First-principles data

formula, symmetry, case, measured, functional, mean atomic volume [Å³ per atom]
Na2AgTlBr5Cl, P1, -, -, LDA, 27.1
MgScCu, "P-62m, no. 189", -, -, r²SCAN, 18.6
RbRh5S8, C2/m, -, -, r²SCAN, 18.9
MoMnP, "P-62m, no. 189", -, -, r²SCAN, 12.8
HgBe4Se5, "Pna2_1, no. 33", -, -, r²SCAN, 19.1
K2FeCl2F2, C2/m, -, -, r2SCAN+U, 20.9
Tl2Ba2Bi2Mg11F34, "P-1, no. 2", -, -, r²SCAN, 13.2
Na2PdC2, P-3m1, -, -, HSE06, 18.3
In4Hf3O12, "P-1, no. 2", -, -, HSE06, 12.3
TaMnAl, "Cmcm, no. 63", -, -, r²SCAN, 14.9
Ca5P8, C2/m, -, -, r2SCAN+rVV10, 22.2
wurtzite boron arsenide, "P6_3mc, no. 186", -3% uniaxial strain parallel to [0001], unstrained BAs (F-43m): volume 13.63 Å³/atom (diffraction), CHGNet 0.3.0 (machine-learned potential), 13.9